First-principles data

Task: estimate the r2SCAN+rVV10 result for C10H15NO [P21].
Answer: bulk over shear modulus 2.01, longitudinal sound speed 4.06 km/s, transverse sound speed 2.22 km/s, mean sound speed 2.48 km/s, Debye temperature 369 K and minimum lattice thermal conductivity 1.2 W/(m K)

Q: What does r2SCAN+rVV10 give for Ni5AlTe2 [I4/mmm] (remark: metallic, and in good metals electrons carry most of the heat)?
A: The bulk over shear modulus is 1.43, the longitudinal sound speed is 3.58 km/s, the transverse sound speed is 2.15 km/s, the mean sound speed is 2.38 km/s, the Debye temperature is 281 K and the minimum lattice thermal conductivity is 0.69 W/(m K).

Task: estimate the r2SCAN result for costibite (cobalt antimony sulfide).
Answer: bulk over shear modulus 1.39, longitudinal sound speed 5.80 km/s, transverse sound speed 3.52 km/s, mean sound speed 3.89 km/s, Debye temperature 450 K and minimum lattice thermal conductivity 1.1 W/(m K)
As measured, CoSbS (orthorhombic Pbca) has a Debye temperature of 426 K (single crystal, calorimetric, heat capacity). As measured, CoSbS (phase not stated) has a longitudinal speed of sound of 5878 m/s, or 5.878 km/s (ultrasonic) and a transverse speed of sound of 3542 m/s (ultrasonic).

Q: What does r2SCAN+rVV10 give for C17H11LaO11 [P-1]?
A: The bulk over shear modulus is 1.85, the longitudinal sound speed is 4.09 km/s, the transverse sound speed is 2.29 km/s, the mean sound speed is 2.55 km/s, the Debye temperature is 354 K and the minimum lattice thermal conductivity is 1.0 W/(m K).

Task: estimate the r2SCAN result for BiMgTi(PO4)3 [R3c].
Answer: bulk over shear modulus 1.78, longitudinal sound speed 6.69 km/s, transverse sound speed 3.79 km/s, mean sound speed 4.22 km/s, Debye temperature 542 K and minimum lattice thermal conductivity 1.5 W/(m K)

Task: estimate the r2SCAN result for Ag3 F12 K1 Na4 [Im-3] (remark: metallic, and in good metals electrons carry most of the heat).
Answer: bulk over shear modulus 2.48, longitudinal sound speed 4.10 km/s, transverse sound speed 2.10 km/s, mean sound speed 2.35 km/s, Debye temperature 291 K and minimum lattice thermal conductivity 0.80 W/(m K)

Task: estimate the r2SCAN result for Co1 Fe3 [Cmmm].
Answer: bulk over shear modulus 1.97, transverse sound speed 3.48 km/s, mean sound speed 3.87 km/s, Debye temperature 512 K and minimum lattice thermal conductivity 1.5 W/(m K)

Task: estimate the r2SCAN result for Hf3 Sn2 Ti4 [C2/m] (remark: metallic, and in good metals electrons carry most of the heat).
Answer: bulk over shear modulus 2.00, longitudinal sound speed 4.57 km/s, transverse sound speed 2.50 km/s, mean sound speed 2.79 km/s, Debye temperature 307 K and minimum lattice thermal conductivity 0.73 W/(m K)

Task: estimate the r2SCAN result for Al4 Cu2 Fe1 [R-3m] (remark: metallic, and in good metals electrons carry most of the heat).
Answer: bulk over shear modulus 1.43, longitudinal sound speed 6.83 km/s, transverse sound speed 4.11 km/s, mean sound speed 4.54 km/s, Debye temperature 563 K and minimum lattice thermal conductivity 1.5 W/(m K)

Task: estimate the r2SCAN result for FeCo6 [C2/m] (remark: metallic, and in good metals electrons carry most of the heat).
Answer: bulk over shear modulus 1.87, longitudinal sound speed 6.32 km/s, transverse sound speed 3.54 km/s, mean sound speed 3.94 km/s, Debye temperature 526 K and minimum lattice thermal conductivity 1.5 W/(m K)

Q: What does r2SCAN give for La2 Mn3 P4 Rh1 [P-4m2] (remark: metallic, and in good metals electrons carry most of the heat)?
A: The bulk over shear modulus is 2.36, the longitudinal sound speed is 4.49 km/s, the transverse sound speed is 2.34 km/s, the mean sound speed is 2.62 km/s, the Debye temperature is 296 K and the minimum lattice thermal conductivity is 0.74 W/(m K).

Q: What does r2SCAN give for Mo4 Nb2 Ta1 W2 [C2/m] (remark: metallic, and in good metals electrons carry most of the heat)?
A: The bulk over shear modulus is 2.40, the longitudinal sound speed is 5.57 km/s, the transverse sound speed is 2.89 km/s, the mean sound speed is 3.23 km/s, the Debye temperature is 379 K and the minimum lattice thermal conductivity is 0.98 W/(m K).